amorphous Hf56Si29Sc15 oxide; r2SCAN+rVV10 (remark: a learned potential made the glass; this method failed its lab check; its conductivities tend to be low); Allen-Feldman thermal conductivity at 600 K 0.829 W m⁻¹ K⁻¹
CdSn₂F₆·6H₂O (P1̄, #2); r2SCAN+rVV10; C44 5.2 GPa; C55 9.5 GPa; C66 5.9 GPa; C14 1.1 GPa; C15 -0.6 GPa; C16 3.9 GPa
BaAm(PO₄)₂ (C2/c, #15); r²SCAN; shortest P–O bond length 1.53 Å; shortest Am–O bond length 2.31 Å; shortest Ba–O bond length 2.78 Å
Ba₄Al₃TiO₄(PO₄)₄F₄ (P1̄, #2); r²SCAN; spin polarization P of the electric current -100 %
CsRbTe3 (Cc), Se substituting for Te (5-fold site), 1 in 18; PBEsol; ΔE_sub 0.1 eV
film of 4H SiC(0001)A on trigonal HfS₂(0001); r2SCAN+rVV10 with HSE06 band edges; valence band offset Ev(SiC) − Ev(HfS₂) -1.29 eV; conduction band offset Ec(SiC) − Ec(HfS₂) 0.00347 eV
Ta₂Nb₂VN₅ (P6̄m2, #187); PET-OMAD-S (machine-learned potential); Voigt–Reuss–Hill shear modulus 201.9 GPa; VRH Young's modulus 497.6 GPa; second-order elastic constant C11 556.8 GPa; second-order elastic constant C12 173.9 GPa; second-order elastic constant C13 154.8 GPa; second-order elastic constant C33 719.8 GPa
PaUSb₄ (P4mm, #99); r2SCAN+rVV10; V/N 27 Å³ per atom
Sr₂Pd₆Ge (C2/m, #12); r²SCAN; formation energy from the elements -0.6 eV atom⁻¹
Ca2Pt4AgSn3 (P-4m2); r²SCAN; absorptive part of the interband relative permittivity at 3 eV 8.2; absorptive part of the interband relative permittivity at 5 eV 5.6
FeCo5Zn2B2 (P4/mbm); r²SCAN; average Fe Bader charge 0.24 e; average Co Bader charge -0.09 e; average Zn Bader charge 0.49 e; average B Bader charge -0.38 e
zinc blende indium(III) phosphide, vacancy-N pair (V_P–N_P); HSE06; Eb for Fermi level at the valence band maximum (isolated defects minus complex) 0.13 eV; Eb for Fermi level in the middle of the gap (isolated defects minus complex) 0.09 eV; Eb for Fermi level at the conduction band minimum (isolated defects minus complex) 0.20 eV; Eb for neutral defects (isolated defects minus complex) 0.23 eV
Cs₂CeTm₂S₆ (C2/m, #12); r2SCAN+rVV10 (remark: 4f levels left out); formation energy relative to the convex hull 14 meV per atom; mass per unit volume 4.64 g/cm^3
lanthanum orthophosphate (LaPO₄) (P2₁/c, #14); PBE; V/N 13 Å³ per atom; vs experiment: volume 12.79 Å³/atom (diffraction)
Sr₃P₂O₂S₆ (P3̄m1, #164); HSE06; calculated band gap 2.8 eV
Y₃MgAu₂ (P4/mmm, #123); r²SCAN; density of states at the Fermi level 0.67 per eV per atom
cubic SrO(100) covered by trigonal Ge₂As₂Te₅(0001); r2SCAN+rVV10; work of separation (WoS) 0.387 J m⁻²; shortest interatomic distance across the interface 3.46 Å; interface dipole barrier 0.764 eV
Ti3NiAl2C (Fd-3m); r²SCAN; shear modulus 115 GPa; E-modulus 282 GPa; Poisson's coefficient ν 0.22; mass per unit volume 4.80 g/cm^3; bulk modulus −V(∂P/∂V) 169 GPa; universal anisotropic index 0.03
ordered Mg₀.₅Zn₂.₅Ga₄ (I4̄, #82); r²SCAN; C11 101 GPa; C12 39.1 GPa; C13 41.7 GPa; C33 106 GPa; C66 22.7 GPa
RbGeVBr₆ (P312, #149); r2SCAN+U+rVV10; formation energy from the elements -1.1 eV atom⁻¹
CrAgAl2 (P-3m1); r²SCAN; formation energy from the elements 0.0 eV atom⁻¹
ordered In₀.₇₅Al₀.₂₅N (Cm, #8); r2SCAN + SOC (remark: The undoped crystal's own electrons and holes change the coefficient by 10 μV/K or more up to 10¹⁹ per cm³ at 900 K, and the second set's often at heavier doping and lower temperature too. Those values, of which some even have their sign reversed, hang on the gap, and on giving electrons and holes the same relaxation time. r2SCAN usually makes a gap too narrow. HSE06 gives these bands a gap of 1.42 eV); σ/τ (undoped, 600 K) 0.0042 ×10¹⁸ per Ω m s; σ/τ (undoped, 900 K) 0.087 ×10¹⁸ per Ω m s
interface of BiGaO₃ with PbHfₓGe₁₋ₓO₃ (x = 0.5) grown on PbHf₀.₅Ge₀.₅O₃(001); a dielectric-dependent hybrid + SOC; valence band offset Ev(BiGaO₃) − Ev(PbHf₀.₅Ge₀.₅O₃) 0.073 eV; calculated band gap Eg of BiGaO₃ 2.982 eV; calculated band gap Eg of PbHf₀.₅Ge₀.₅O₃ 3.421 eV
MgZn₂Ga₇ (Cmmm, #65); r²SCAN; Zn 3d electron count per atom (filled states) 9.9; mean energy of the filled zinc 3d states measured from the Fermi level -7.69 eV; Ga 4s electron count per atom (filled states) 1.3; mean energy of the filled gallium 4s states measured from the Fermi level -5.97 eV; Ga 4p electron count per atom (filled states) 2.2; mean energy of the filled gallium 4p states measured from the Fermi level -3.69 eV
NaZnRhF₆ (P3̄1c, #163); r²SCAN; main component Vzz of the EFG tensor at Na -0.103 ×10²¹ V/m²; quadrupole asymmetry parameter for sodium 0.00; abs(CQ) for Na 0.260 MHz; highest NQR transition frequency for Na 0.130 MHz; main component Vzz of the EFG tensor at Zn 2.21 ×10²¹ V/m²; quadrupole asymmetry parameter for zinc 0.00
Ba₂SiTe₂Se₂ (P2₁/m, #11); r2SCAN+rVV10; bulk modulus divided by modulus of rigidity 1.94; longitudinal wave speed cL 3.17 km/s; transverse wave speed cT 1.75 km/s; average acoustic velocity 1.95 km/s; characteristic Debye temperature Θ 181 K; theoretical minimum κL 0.36 W m⁻¹ K⁻¹
ScTi₂N₂ (Immm, #71); r²SCAN; V/N 12 Å³ per atom
Li₂ZnTe₂ (Fdd2, #43); DD-r2SCANH with spin-orbit coupling; calculated band gap 2.9 eV
Zr₇Bi (Fm3̄m, #225); r²SCAN; average Bader volume of Zr 21.9 Å3; average Bader volume of Bi 31.2 Å3
half-Heusler ScNiBi; r²SCAN; ωLO,max 239 cm^-1
CoNi₂ (Pnma, #62); r²SCAN; net spin moment 1.1 Bohr magnetons per atom
Hf₂MnOs₃ (R3̄m, #166), with the lattice vectors of Hf₂MnFe₃; PBEsol+DMFT; highest long-lived on-site d-electron moment in the paramagnetic (PM) phase 0.887 μ_B; largest unscreened (instantaneous) d-shell local moment 2.178 μ_B; quasiparticle mass renormalization 1.417